[hybrid DFT (HSE06)] Ni2IrSb (P4/mmm): calculated band gap = 0.0 eV
[GFN1-xTB (tight binding)] wurtzite boron nitride: V/N = 6 Å^3/atom; vs experiment: BN (F-43m): volume = 5.91 Å³/atom (diffraction)
[DFT (r2SCAN)] LiAu5 (P6/mmm): bulk modulus K = 104 GPa
[DFT (r2SCAN)] Zr2Ni2GaSb (I-42d): maximum thickness-shear electromechanical coupling coefficient k² = 0.3 %, highest e_31,f under substrate clamping = 0.26 C m⁻², largest energy harvesting figure of merit e_31,f²/ε = 0.3 GPa